Computed values

chalcopyrite ZnGeAs₂ by DFT (PBE) => atomic volume 23.5 Å^3/atom; vs observed: volume 22.40 Å³/atom (diffraction)
LiSbN₂ in R-3m, rhombohedral by r2SCAN meta-GGA => atomic volume 11.1 Å^3/atom
Na₂CO₃ in C2/m, monoclinic by HSE06 hybrid DFT => atomic volume 11.6 Å^3/atom; vs observed: volume 11.39 Å³/atom (110 K, diffraction)
Li₃AlN₂ in I-42d, tetragonal by r²SCAN+rVV10 => atomic volume 8.7 Å^3/atom; vs observed: Li3AlN2 (Ia-3): volume 8.87 Å³/atom (diffraction)
LaIr₃B₂ in P6/mmm, hexagonal by r2SCAN meta-GGA => atomic volume 13.9 Å^3/atom; vs observed: volume 13.82 Å³/atom (diffraction)
Hf₃Ni₂Ru₃B₂ in P2/m, monoclinic by r2SCAN meta-GGA => atomic volume 13.3 Å^3/atom
IrBe₃ in I4/mmm, tetragonal by DFT (PBEsol) => atomic volume 9.5 Å^3/atom
KLuOF₂ in P4/mmm, tetragonal by DFT (PBE) => atomic volume 16.8 Å^3/atom
UNi4C2 in P21/c by r2SCAN meta-GGA => atomic volume 10.6 Å^3/atom
GaP, (111) biaxial strain, ε = -3% by DFT (PBEsol) => atomic volume 19.2 Å^3/atom; vs observed: unstrained GaP (F-43m): volume 20.24 Å³/atom (diffraction)
NaMnAs in P4/nmm by r²SCAN+rVV10 => atomic volume 20.2 Å^3/atom; vs observed: volume 20.87 Å³/atom (diffraction)
rhombohedral MoB₂ by DFT (PBEsol) => atomic volume 9.0 Å^3/atom; vs observed: MoB2 (P6/mmm): volume 8.36 Å³/atom (diffraction)
Ge₂SbGaTe₅ in P3m1, trigonal, (0001) biaxial strain, ε = -2% by PBE+rVV10L => atomic volume 27.8 Å^3/atom
Li2CuNbS4 in P31 by r2SCAN meta-GGA => atomic volume 24.8 Å^3/atom
HfGe₂SiO₈ in C2/m, monoclinic by SevenNet-0+D3(BJ) (machine-learned potential) => atomic volume 9.8 Å^3/atom
LaPS4 in Pnnm by r²SCAN+rVV10 => atomic volume 24.3 Å^3/atom
Ca₂ThS₃ in C2/m, monoclinic by r2SCAN meta-GGA => atomic volume 23.2 Å^3/atom
AlB2-type TaB2 in P6/mmm by DFT (PBEsol) => atomic volume 9.0 Å^3/atom; vs observed: volume 8.93 Å³/atom (diffraction)
beta-Li₂TiO₃ in C2/c, monoclinic by r2SCAN meta-GGA => atomic volume 8.8 Å^3/atom; vs observed: volume 8.86 Å³/atom (diffraction)
hexagonal Ni₂In in P6₃/mmc, hexagonal by r2SCAN meta-GGA => atomic volume 13.6 Å^3/atom; vs observed: volume 13.56 Å³/atom (diffraction)
SrBiCuS₃ in Cmcm, orthorhombic by r²SCAN+rVV10 => atomic volume 22.3 Å^3/atom
AgCd(NO₂)₃ in R3, rhombohedral by r2SCAN meta-GGA => atomic volume 19.7 Å^3/atom
Li₂InSn in P4/mmm, tetragonal by r²SCAN+rVV10 => atomic volume 19.4 Å^3/atom
niningerite (MgS) by DFT-LDA => atomic volume 16.9 Å^3/atom; vs observed: volume 17.61 Å³/atom (diffraction)